Q: What does r2SCAN+D3(BJ) give for CCuNO [No. 11]?
A: The density is 3.427 g/cm³, the mean distance to the nearest neighbour is 1.359 Å, the lattice constant a is 3.279 Å, the lattice constant b is 5.461 Å, the lattice constant c is 5.713 Å and the β of the conventional cell is 90.55 °.

Task: estimate the r2SCAN shifted to the HSE06 gap result for BaO₆RhSr₂ [No. 14].
Answer: calculated onset above band gap 0.08 eV, onset of direct absorption at 10 per μm 1.92 eV, direct absorption at 589 nm 35 per μm and efficiency of an ideal solar cell 0.5 μm thick by direct absorption 28.6 %

Task: estimate the r2SCAN+rVV10 with HSE06 band edges result for Al_Sn in K₃Na₂P₃Sn [No. 64] (remark: further charges may be stable).
Answer: transition level above valence band (0/-1) 0.82 eV and transition level below conduction band (0/-1) 1.00 eV

Task: estimate the r²SCAN result for CrPd₁₂Zn₃ [No. 123].
Answer: states at the Fermi level 1.03 per eV per atom

Task: estimate the r²SCAN result for 119Sn Mössbauer spectroscopy of ordered Mo₂Sn₀.₅Ge₀.₅C [No. 187].
Answer: isomer shift against CaSnO3 or SnO2 (Sn) 1.94 mm/s, quadrupole splitting (Sn) 2.26 mm/s, field gradient Vzz (Sn) -27.3 ×10²¹ V/m² and field gradient's asymmetry (Sn) 0.00

Task: estimate the r²SCAN result for Y3RuGa3Sn2 [P-62m].
Answer: elastic constant (C11) 113 GPa, elastic constant (C12) 50.2 GPa, elastic constant (C13) 55.0 GPa, elastic constant (C33) 166 GPa and elastic constant (C44) 67.5 GPa

Task: estimate the r2SCAN+rVV10 result for F-43m AlAs(110) on I-42d CuAlSe2(110), fit 3.
Answer: work of separation 0.51 J/m², shortest distance across 2.29 Å and interface dipole -0.06 eV

Q: What does r²SCAN give for Ge₂S₃Sc₆Si [No. 12]?
A: The shear modulus is 50.5 GPa, the Young's modulus is 127 GPa, the Poisson ratio is 0.25, the density is 3.85 g/cm³, the hydrostatic bulk modulus is 85.4 GPa and the universal anisotropy index is 0.77.

Q: What does r²SCAN give for the BaCuO₅Y₂(0 0 1) surface [No. 62] (top layer Ba, then O, from the bulk band edges)?
A: The surface ionization energy is 3.9 eV.

Q: What does HSE06 give for the AgIn₂Ni₂(101̄0) surface [No. 164] (11.2 Å film)?
A: The calculated band gap is 0.0 eV.

Task: estimate the r2SCAN and r2SCAN+rVV10 result for ordered YAgTe₁.₅Se₀.₅ [No. 8].
Answer: highest polar longitudinal frequency 214 cm-1

Task: estimate the r²SCAN result for Ga₃RhSc₃Sn₂ [No. 189].
Answer: volume 19 Å³/atom

Q: What does r²SCAN give for As₂B₃Sb [No. 119] (+1% biaxial strain in the (001) plane)?
A: The energy relative to the unstrained cell is 2.542 meV/atom and the mean in-plane stress, positive in tension is 2.693 GPa.

Q: What does HSE06 give for CNNb₂Ti₂ [No. 156] (remark: doubtful: it includes the strain energy of another functional's geometry)?
A: The energy of formation is -1.0 eV/atom.

Task: estimate the r²SCAN result for Zr3Ge [P42/n].
Answer: states at the Fermi level per eV per atom of its element (Zr 4d) 1.11, states at the Fermi level per eV per atom of its element (Ge 4s) 0.022 and states at the Fermi level per eV per atom of its element (Ge 4p) 0.19

Task: estimate the r²SCAN result for Fe₂Mn₈V₉ [No. 166].
Answer: volume 13 Å³/atom

Task: estimate the r2SCAN+U result for Sr3Fe2ScO9 [P-3m1] (remark: metallic, and in good metals electrons carry most of the heat).
Answer: bulk over shear modulus 1.72, longitudinal sound speed 7.15 km/s, transverse sound speed 4.09 km/s, mean sound speed 4.54 km/s, Debye temperature 593 K and minimum lattice thermal conductivity 1.6 W/(m K)

Task: estimate the r2SCAN+U result for CoF₆Ru [No. 148].
Answer: mean Bader basin volume (Co) 9.0 Å³, mean Bader basin volume (Ru) 10.5 Å³ and mean Bader basin volume (F) 13.4 Å³

Q: What does r²SCAN give for O₈SrTiV₂ [No. 12]?
A: The hole mass (along b) is 1.3 m_e, the hole mass (at 14° from [10−1]) is 2.7 m_e and the hole mass (at 4° from [101]) is 9.3 m_e.

Task: estimate the r2SCAN+U result for Ni₂O₄Si [No. 74] (remark: the magnetic order is undecided).
Answer: largest atomic moment 1.71 μB, magnetisation 0.00 T and lead of parallel spins over the best other order -17.8 meV per magnetic atom
In the lab, Ni2O4Si (Pnma) shows an ordered moment of 2.03 μB (for Ni, 2 K, neutron powder diffraction).

Task: estimate the r²SCAN result for GeIrMn [No. 189].
Answer: volume 15 Å³/atom

Task: estimate the r²SCAN result for GaGe₂SrZn [No. 119] (remark: metallic, and in good metals electrons carry most of the heat).
Answer: bulk over shear modulus 2.29, longitudinal sound speed 4.01 km/s, transverse sound speed 2.10 km/s, mean sound speed 2.35 km/s, Debye temperature 253 K and minimum lattice thermal conductivity 0.60 W/(m K)

Q: What does revPBE+D3 give for BeBr₂ [No. 72]?
A: The energy of formation is -0.9 eV/atom.
In experiments on it, the formation enthalpy is -353.5 kJ/mol, or -1.221 eV/atom (298.15 K).

Q: What does MACE-MPA-0 (machine-learned potential) give for CaZnPN [P4/nmm]?
A: The volume is 15 Å³/atom.

Task: estimate the PET-OMAD-S (machine-learned potential) result for PtRuCuAl3 [Pmm2].
Answer: bulk modulus 140 GPa

Task: estimate the r2SCAN+rVV10 result for Cu₄NiRh₂ [No. 139].
Answer: energy of formation 0.3 eV/atom

Task: estimate the r2SCAN+rVV10 result for Bi2Te [P-3m1].
Answer: states at Fermi level with spin-orbit coupling 0.06 per eV per atom

Task: estimate the r²SCAN result for AuPd₇Sb₂ [No. 139].
Answer: volume 18 Å³/atom

Task: estimate the r²SCAN result for Mg2RhIn2 [I41/amd].
Answer: colour CIELAB (L*) 81, colour CIELAB (a*) 3, colour CIELAB (b*) 2 and colour CIELAB (C*) 4

Task: estimate the r2SCAN+U result for Cl₈Li₂NpPb [No. 2].
Answer: energy of formation -1.9 eV/atom

Q: What does HSE06 give for LaS₂Sc [No. 160] (on the lattice of LaYS2) (remark: doubtful)?
A: The mean Fermi velocity is 3.295 10⁵ m/s.

Q: What does r²SCAN give for Sn3Ge3Se2S2Te2 [Cm]?
A: The transverse speed of sound in a polycrystal is 1.827 km/s and the elastic Debye temperature is 201.7 K.